Computed values

| Compound | Symmetry | System | Method | Remark | Result | experiment |
|---|---|---|---|---|---|---|
| LiCu₂SbS₄ | I-42m, #121 | - | SevenNet-l3i5 (machine-learned potential) | - | formation enthalpy -0.44 eV atom⁻¹ | - |
| PtS₂ | Pnnm, #58 | same cell size and shape as NiS₂ | r2SCAN | - | calculated VBM–CBM gap 0.00 eV | unstrained PtS2 (P-3m1): band gap = 0.7 eV (powder, quoted from Hulliger) |
| AlN | - | defect pair of an Y atom occupying an Al lattice site and a H interstitial defect | HSE06 | shallow levels aren't counted | most positive stable net charge 1 e; minimum stable charge -1 e | - |
| BiSbTe2S | R3m | - | HSE06+D3 | - | calculated Eg^dir 0.38 eV; calculated E_gap with SO coupling 0.36 eV; density ρ 7.19 g/cm³; energy relative to competing phases 4 meV per atom | - |
| wolframite InTaO₄ | P2/c, #13 | - | MS2 | - | bulk elastic modulus 185 GPa | bulk modulus = 179 GPa (powder, X-ray diffraction under pressure) |
| Y₂ScCu | Pnma, #62 | - | r2SCAN | - | Y-4d N(EF) per eV per Y atom 0.39; Sc-3d N(EF) per eV per Sc atom 0.53; Cu-3d N(EF) per eV per Cu atom 0.046 | - |
| pyroxene-type BiGaO₃(001) on monoclinic InGa₃N₄(010) [wurtzite (11-20)] | - | - | r2SCAN+rVV10 with HSE06 band edges | - | Ev(BiGaO₃) - Ev(InGa₃N₄) -0.47 eV; Ec(BiGaO₃) - Ec(InGa₃N₄) 0.28 eV | - |
| Ti₄WIn₃ | P4/mmm, #123 | - | PET-OMat-S (machine-learned potential) | - | lowest zone-center optical phonon frequency (negative if imaginary) 68.31 cm-1 | - |
| Ti₃Co₃GeSi₂ | P-6, #174 | - | LAK | - | density of states within about 0.2 eV of the Fermi energy 0.641 states/eV per atom | - |
| Ag₃PSe₄ | I-42m, #121 | neutral Ag vacancy, Wyck. 4d, frac. coords [0, 0.5, 0.25], Ag-rich regime | r2SCAN+rVV10 | Another defect let the crystal relax to a form that is 10 meV per atom lower, so the crystal is unstable at 0 K | formation energy E_f 0.05 eV | - |
| Pd₅Tl₃ | Pbcm, #57 | (010) face | r2SCAN | perhaps lowered by a distortion | γ_surf 0.93 J m⁻² | - |
| Ag₂CdSnSe₃S | Cm, #8 | Ag vacancy | HSE06 | - | acceptor ionization energy (0/-) 0.05 eV; (0/-) thermodynamic transition level below the conduction band edge 0.77 eV | - |
| Rb2CaI2Br2 | I4/mmm | - | r2SCAN+rVV10 | - | volume 40.9 A^3/atom | - |
| Cs₃Na₃PbBr₈ | R-3m, #166 | - | r2SCAN+rVV10 | - | magnitude of the Na quadrupole coupling constant 0.392 MHz; highest ν_NQR(Na) 0.220 MHz; principal EFG component Vzz at the Pb site 2.90 ×10²¹ V/m²; Pb quadrupolar asymmetry parameter ηQ 0.00 | - |
| Cs₂PdPoO₆ | P-3m1, #164 | - | r2SCAN | - | electron mass m* in the basal (ab) plane 3.2 m₀; electron effective mass along c 4.1 m₀ | - |
| Y₃ScAg₄ | P4/mmm, #123 | (001) face, Ag-terminated, with Y and Ag beneath | r2SCAN | - | vacuum work function 3.97 eV | - |
| Na3AmI6 | C2 | - | r2SCAN+rVV10 | - | hole eff. mass (13° from [101]) 2.6 m₀; hole effective mass along the b axis 4.7 m₀; hole eff. mass (15° from [10−1]) 15 m₀ | - |
| InGaSeS | P-3m1 | at 600 K | r2SCAN+rVV10 | - | κL along a in a single 100 nm grain 5.7 W/mK; κL along b in a single 100 nm grain 5.7 W/mK; c-axis κph within one 100 nm crystallite 0.44 W/mK | - |
| TaAsP | Cm, #8 | - | LDA | - | formation enthalpy -0.65 eV atom⁻¹ | - |
| Tl₃La₂CeTe₆ | C2/m, #12 | - | r2SCAN+rVV10 | - | 5d orbital population per Ce atom (occupied states) 1.8; 4f orbital population per Ce atom (occupied states) 1.2; centre of gravity of the occupied Ce 4f states with respect to the top of the valence band -0.12 eV; 5s orbital population per Te atom (occupied states) 1.7; centre of gravity of the occupied Te 5s states with respect to the top of the valence band -10.60 eV; 5p orbital population per Te atom (occupied states) 4.5 | - |
| Zr₂N₂O | I4/mmm, #139 | - | r2SCAN+D3(BJ)-ATM | - | formation enthalpy -2.36 eV atom⁻¹ | - |
| Pd₂CuGa | P4/mmm, #123 | -0.8% equibiaxial strain in (001) | HSE06 | - | density of states within about 0.2 eV of the Fermi energy 0.151 states/eV per atom; average vF 7.097 10⁵ m/s; strain energy 1.120 meV per atom; ⟨σ∥⟩ (tension positive) -1.551 GPa | - |
| Mg2SeS | R-3m | - | HSE06 | - | high-frequency dielectric constant 5.42; RI 2.33; birefringence 0.009; sub-bandgap reflectance 0.159; αel 10.8 Å³ per formula unit | - |
| C₈H₃NOS₂ | P2₁/c, #14 | - | r2SCAN+rVV10 shifted to the HSE06 gap | - | n∞ 1.96; high-frequency dielectric constant 3.85; optical constant n at 589 nm 2.04; birefringence in the long-wavelength limit 0.570; birefringence at a wavelength of 589 nm 0.654; νd 16 | - |
| L12 LaPd₃ | - | - | PET-MAD (a learned potential that was trained on r2SCAN), at its own relaxed structure and not DFT's | - | volume 18.5 A^3/atom | volume = 18.85 Å³/atom (diffraction) |
| Sr₂Co₂GaC | Immm, #71 | - | r2SCAN | - | largest sphere-integrated spin magnetisation 1.12 μB | - |
| K₆CuF₁₂ | R-3, #148 | - | r2SCAN | - | electron mass m* in the basal (ab) plane 12 m₀; electron effective mass along c 7.8 m₀ | - |
| Sc2InAlN4 | Pmm2 | - | PBEsol | - | formation enthalpy -1.23 eV atom⁻¹ | - |
| OsSbTe | P2₁/c, #14 | - | r2SCAN shifted to the HSE06 gap | - | calculated absorption onset energy minus bandgap 0.33 eV; direct absorption onset at α = 10 μm⁻¹ 1.96 eV; linear absorption coefficient (direct transitions, 589 nm) 14 per μm; ideal PCE at 0.5 μm absorber thickness (direct transitions only) 21.1 % | - |
| hexagonal WC(10-10)/cubic antiperovskite Ca₃PN(100) stack, coincidence cell 2 | - | - | r2SCAN+rVV10 | this method failed a lab check: work of separation | work of separation 1.94 J m⁻² | - |
| aragonite CaCO3 | Pnma | Y on Ca's site | DD-RSH-CAM | - | (+/-) thermodynamic transition level above the valence band edge 6.29 eV; (+/-) thermodynamic transition level below the conduction band edge 2.77 eV | - |
| Mn₅Al₂B₂ | Cmce, #64 | - | r2SCAN | - | principal EFG component Vzz at the Al site 2.23 ×10²¹ V/m²; Al quadrupolar asymmetry parameter ηQ 0.85; magnitude of the Al quadrupole coupling constant 7.90 MHz; highest ν_NQR(Al) 2.14 MHz; principal EFG component Vzz at the B site 0.16 ×10²¹ V/m²; B quadrupolar asymmetry parameter ηQ 0.18 | - |